Simulation summary

Compound  Space group  System  Method  Result  lab value
RbLiO  P2$_1$/m, no. 11  -  r²SCAN+rVV10  volume per atom 17.1 Å3/atom  RbLiO (Pnma): volume = 17.11 Å³/atom (diffraction)
MgPd(SO4)2  P21/c  -  HSE  calculated smallest direct band-gap energy E$_g$,dir 3.28 eV  -
Al$_4$Se$_3$S  P3m1, no. 156  -  r²SCAN+rVV10  calculated direct band gap 2.678 eV  -
1T'-molybdenum ditelluride  -  -  rev-vdW-DF2  calculated bandgap energy 0.00 eV  MoTe2 (1T', P21/m): optical gap = 0.06 eV (monolayer, mechanically exfoliated, approximate, FTIR absorption)
TlNbO3  P4mm  -  r²SCAN  magnetization M 0.00 Bohr magnetons per atom  -
WMoO$_4$  Cm, no. 8  2D form, 5L  PBE+D3(BJ)  cleavage energy 0.50 J/m2  -
SnSe:Na ([Na] = 10^17 cm⁻³, growth temperature 490 °C, anion share 1)  -  -  HSE (33% exact exchange) defect energies in mass action  log₁₀ of the valence-band hole concentration in cm⁻³ 18.99; dopant supersaturation -0.470 eV  -
hcp Sc  P63/mmc  -  DFT-LDA  volume per atom 22.5 Å3/atom  volume = 24.81 Å³/atom (diffraction)
hexagonal lanthanum oxysulfide  -  +4.5% biaxial strain parallel to (0001), zero out-of-plane strain  GGA-PBE  CBM effective mass 1.09 m_0  -
Lu$_4$IrAu$_3$  Pm, no. 6  treated as non-magnetic  r²SCAN  volume per atom 21.7 Å3/atom  -
KNa2VO4  I-42m  -  GGA-PBEsol  magnetization M 0.00 Bohr magnetons per atom  -
Ta$_3$NbS$_8$  P-3m1, no. 164  -  rVV10  volume per atom 20.0 Å3/atom  -